crystal & space group & system & functional & remark & result & observed \\
\hline
Ta$_{4}$Si$_{3}$ & Cmcm & - & r2SCAN meta-GGA & - & enthalpy of formation -0.41 eV/atom & - \\
Cu$_{2}$GeS$_{3}$ & P31m & - & HSE06 hybrid DFT & - & calculated electronic band gap 0.00 eV & Cu2GeS3 (Cc): band gap = 1.65 eV (powder, 295 K, quantum-efficiency edge) \\
Pd$_{3}$Au$_{2}$Sn$_{8}$ & Cmmm & - & r2SCAN meta-GGA & - & hyperbolic spectral bandwidth Δ(ħω) 0.00 eV; avg. Im ε$_{inter}$ for λ from 800 to 2500 nm 63 & - \\
La$_{2}$Fe$_{3}$ & P$\bar{3}$m1 & - & r2SCAN+rVV10 & - & La 5d contribution to N(E$_{F}$) in states per eV per La atom 0.74; La 4f contribution to N(E$_{F}$) in states per eV per La atom 0.081; Fe 3d contribution to N(E$_{F}$) in states per eV per Fe atom 0.74 & - \\
InSn$_{2}$I$_{5}$ & I4/mcm & - & r2SCAN with spin–orbit coupling & - & spin-orbit-induced spin splitting in the valence band 0.00 meV; VB spin-splitting coefficient α 0.00 eV Å; SOC-induced conduction-band spin splitting 0.00 meV; CB spin-splitting coefficient α 0.00 eV Å & - \\
VNi$_{2}$Pt$_{2}$ & C2/m & - & r2SCAN meta-GGA & - & Ni quadrupolar coupling magnitude 6.35 MHz; highest nuclear quadrupole resonance frequency of nickel 3.60 MHz & - \\
amorphous HfAl2O5 & - & Cd on Hf's site & HSE06 hybrid DFT & this method missed its lab check; a learned potential made the glass; only 2 of 6 sites gave a value & σ[ε$_{vert}$(-1→0) − E$_{VBM}$] over sites 0.02 eV & - \\
MgZrPd$_{2}$Sb$_{2}$ & I$\bar{4}$2d & - & r2SCAN meta-GGA & - & E$_{hull}$ 0.0 meV per atom; E$_{coh}$ per atom 4.28 eV/atom; mass per unit volume 7.46 g/cm3; formation energy with SOC -0.830 eV/atom & - \\